DFT results

| Formula | Space group | Case | Theory | Remark | Result | experiment |
|---|---|---|---|---|---|---|
| tetragonal Sc4Pd3Ag | #123 | - | r2SCAN | - | distance to the convex hull 0.0 meV atom⁻¹; cohesive energy (E_coh) 4.66 eV/atom; Fermi-level density of states 0.60 per eV per atom; γ_bare 11.36 mJ/(mol K²); ρ 6.86 g/cm3 | - |
| CuFeV2O7 | C2 | - | r²SCAN+U | - | heat capacity at 50 K and constant volume 42 J/(mol K); heat capacity at 100 K and constant volume 97 J/(mol K); heat capacity at 200 K and constant volume 168 J/(mol K); heat capacity at 298 K and constant volume 207 J/(mol K); heat capacity at 600 K and constant volume 252 J/(mol K); heat capacity at 1000 K and constant volume 265 J/(mol K) | - |
| orthorhombic Y3CoGe2 | #62 | - | r2SCAN | - | distance to the convex hull 49 meV atom⁻¹; cohesive energy (E_coh) 4.91 eV/atom; Fermi-level density of states 0.45 per eV per atom; γ_bare 6.36 mJ/(mol K²); ρ 5.85 g/cm3 | - |
| tetragonal TiRh5Ga4 | #123 | - | r2SCAN | - | distance to the convex hull 55 meV atom⁻¹; cohesive energy (E_coh) 5.09 eV/atom; Fermi-level density of states 0.38 per eV per atom; γ_bare 8.9 mJ/(mol K²); ρ 10.14 g/cm3 | - |
| orthorhombic MgNiGe2 | #63 | - | PBEsol+DMFT | - | electronic specific heat coefficient 3.284 mJ/(mol K²) | - |
| orthorhombic IrGe | #62 | - | PBEsol+DMFT at 600 K with a fixed double counting, paramagnetic | - | DMFT-calculated electronic gap of the paramagnet 0.0 eV; DMFT mass enhancement 1.07; linear specific-heat coefficient γ (DMFT, per f.u.) 2.5 mJ/(mol K²); DMFT instantaneous local magnetic moment 1.249 Bohr magnetons; long-lived local magnetic moment (DMFT) 0.05 Bohr magnetons | band gap 0 eV (B13, MnP type, a metal, no gap), Sommerfeld coefficient 3.52 mJ/(mol K²) (below 6 K, from the heat capacity, on a polycrystal) |
| monoclinic CuMgAs2O7 | #14 | - | r2SCAN | - | heat capacity at 50 K and constant volume 31 J/(mol K); heat capacity at 100 K and constant volume 85 J/(mol K); heat capacity at 200 K and constant volume 158 J/(mol K); heat capacity at 298 K and constant volume 198 J/(mol K); heat capacity at 600 K and constant volume 248 J/(mol K); heat capacity at 1000 K and constant volume 264 J/(mol K) | - |
| hexagonal LaRu3B2 | #191 | - | r2SCAN | - | distance to the convex hull 50 meV atom⁻¹; cohesive energy (E_coh) 6.31 eV/atom; Fermi-level density of states 0.62 per eV per atom; γ_bare 8.70 mJ/(mol K²); ρ 9.46 g/cm3 | - |
| tetragonal Fe3S | #82 | - | PBEsol+DMFT | - | electronic specific heat coefficient 52.28 mJ/(mol K²) | - |
| tetragonal Zr2CoNiIr2Al2 | #115 | - | r2SCAN | - | distance to the convex hull 16 meV atom⁻¹; cohesive energy (E_coh) 6.08 eV/atom; Fermi-level density of states 0.43 per eV per atom; γ_bare 8.08 mJ/(mol K²); ρ 10.13 g/cm3; atomisation energy per atom including spin-orbit effects 5.85 eV/atom | - |
| orthorhombic Rh2IrGa4 | #65 | - | r2SCAN | - | distance to the convex hull 55 meV atom⁻¹; cohesive energy (E_coh) 4.77 eV/atom; Fermi-level density of states 0.38 per eV per atom; γ_bare 6.30 mJ/(mol K²); ρ 10.75 g/cm3; SOC-corrected formation energy -0.565 eV/atom | - |
| orthorhombic MoCrNiIr | #47 | - | r2SCAN | - | distance to the convex hull 79 meV atom⁻¹; cohesive energy (E_coh) 5.32 eV/atom; Fermi-level density of states 0.50 per eV per atom; γ_bare 4.72 mJ/(mol K²); ρ 12.64 g/cm3; SOC-corrected formation energy -0.096 eV/atom | - |
| LaSnF7 | P21/c | - | r2SCAN | - | vibrational entropy at 50 K 24.3 J/(mol K); vibrational entropy at 100 K 78.3 J/(mol K); vibrational entropy at 200 K 173.7 J/(mol K); vibrational entropy at 298 K 245.7 J/(mol K); vibrational entropy at 600 K 389.7 J/(mol K); vibrational entropy at 1000 K 501.3 J/(mol K) | - |
| cubic SnGe | #216 | - | r2SCAN | - | vibrational entropy at 50 K 11.2 J/(mol K); vibrational entropy at 100 K 28.8 J/(mol K); vibrational entropy at 200 K 56.2 J/(mol K); vibrational entropy at 298 K 74.6 J/(mol K); vibrational entropy at 600 K 108.4 J/(mol K); vibrational entropy at 1000 K 133.8 J/(mol K) | - |
| monoclinic ZnAs (zinc monoarsenide) | #8 | - | r2SCAN | - | distance to the convex hull 70 meV atom⁻¹; cohesive energy (E_coh) 2.32 eV/atom; Fermi-level density of states 0.09 per eV per atom; γ_bare 0.42 mJ/(mol K²); ρ 5.65 g/cm3 | - |
| Ba2Au3Zn4Al | P-4m2 | - | r2SCAN | - | distance to the convex hull 60 meV atom⁻¹; cohesive energy (E_coh) 2.85 eV/atom; Fermi-level density of states 0.51 per eV per atom; γ_bare 11.9 mJ/(mol K²); ρ 8.51 g/cm3; SOC-corrected formation energy -0.477 eV/atom | - |
| orthorhombic CuZn2Al | #59 | - | r2SCAN | - | distance to the convex hull 63 meV atom⁻¹; cohesive energy (E_coh) 2.67 eV/atom; Fermi-level density of states 0.19 per eV per atom; γ_bare 1.80 mJ/(mol K²); ρ 6.76 g/cm3 | - |
| rhombohedral Mn3Sn2 | #166 | - | r2SCAN | - | distance to the convex hull 8 meV atom⁻¹; cohesive energy (E_coh) 3.29 eV/atom; Fermi-level density of states 0.67 per eV per atom; γ_bare 7.85 mJ/(mol K²); ρ 7.10 g/cm3; SOC-corrected formation energy -0.053 eV/atom | - |
| D022 NbAl3 | I4/mmm | -1.6% biaxial strain in the (110) plane | PBEsol+DMFT | - | electronic specific heat coefficient 1.536 mJ/(mol K²) | - |
| Zr67Cu33 amorphous alloy (at.%) | - | - | r2SCAN | a learned potential made the glass | DOS(E_F) 0.95 per eV per atom; bare Sommerfeld coefficient 2.6 ×10⁻⁴ k_B/K per atom | - |
| A15 vanadium-gallium (V3Ga) | #223 | - | PBEsol+DMFT | - | electronic specific heat coefficient 32.128 mJ/(mol K²) | Sommerfeld coefficient 96 mJ/(mol K²) (A15) |
| Ni2Pt4Cu5 | P2/m | - | r2SCAN | - | distance to the convex hull 88 meV atom⁻¹; cohesive energy (E_coh) 4.75 eV/atom; Fermi-level density of states 0.63 per eV per atom; γ_bare 16.4 mJ/(mol K²); ρ 14.06 g/cm3; SOC-corrected formation energy -0.058 eV/atom | - |
| spinel Dy2MgS4 | - | - | r²SCAN, harmonic, at constant volume | - | C_v (r2SCAN, harmonic, T = 298 K) 160.3 J/(mol K) | - |
| orthorhombic Pt5NiGeSi2 | #38 | - | PBEsol+DMFT | - | electronic specific heat coefficient 5.265 mJ/(mol K²) | - |
| trigonal SrAlRuO6 | #149 | - | r2SCAN | - | vibrational entropy at 50 K 15.3 J/(mol K); vibrational entropy at 100 K 48.6 J/(mol K); vibrational entropy at 200 K 115.2 J/(mol K); vibrational entropy at 298 K 174.6 J/(mol K); vibrational entropy at 600 K 306.9 J/(mol K); vibrational entropy at 1000 K 414.9 J/(mol K) | - |
| hexagonal Ti6CuTe2 | #189 | - | PBEsol+DMFT | - | electronic specific heat coefficient 15.075 mJ/(mol K²) | - |
| orthorhombic LaY | #59 | - | r2SCAN | - | distance to the convex hull 33 meV atom⁻¹; cohesive energy (E_coh) 3.99 eV/atom; Fermi-level density of states 1.30 per eV per atom; γ_bare 6.16 mJ/(mol K²); ρ 5.29 g/cm3 | - |
| monoclinic Sr6Te5Se | #12 | - | r²SCAN+rVV10 | - | heat capacity at 50 K and constant volume 157 J/(mol K); heat capacity at 100 K and constant volume 250 J/(mol K); heat capacity at 200 K and constant volume 286 J/(mol K); heat capacity at 298 K and constant volume 293 J/(mol K); heat capacity at 600 K and constant volume 298 J/(mol K); heat capacity at 1000 K and constant volume 299 J/(mol K) | - |
| monoclinic BiSe2 (bismuth diselenide) | #12 | - | r²SCAN+rVV10 | - | heat capacity at 50 K and constant volume 37.5 J/(mol K); heat capacity at 100 K and constant volume 59.1 J/(mol K); heat capacity at 200 K and constant volume 70.2 J/(mol K); heat capacity at 298 K and constant volume 72.6 J/(mol K); heat capacity at 600 K and constant volume 74.4 J/(mol K); heat capacity at 1000 K and constant volume 74.7 J/(mol K) | - |
| tetragonal MoTiAl2 | #123 | - | PBEsol+DMFT | - | electronic specific heat coefficient 6.460 mJ/(mol K²) | - |
| kappa-gallia (Ga2O3) | #33 | - | r2SCAN | - | heat capacity at 50 K and constant volume 10.5 J/(mol K); heat capacity at 100 K and constant volume 34.0 J/(mol K); heat capacity at 200 K and constant volume 71.0 J/(mol K); heat capacity at 298 K and constant volume 92.0 J/(mol K); heat capacity at 600 K and constant volume 114.5 J/(mol K); heat capacity at 1000 K and constant volume 120.5 J/(mol K) | Ga2O3 (C2/m): heat capacity 22.433 cal/(mol K) (298 K) |
| δ′-dititanium nitride (Ti2N) | #141 | - | r²SCAN+DMFT at 600 K with a fixed double counting | - | spectral weight on magnetic ions normalised to the total at the poorer edge of the DMFT energy gap, assigned 0 if there is no gap or a broad band sets it 0.00 %; electronic heat capacity coefficient by DMFT 3.42 mJ/(mol K²) | - |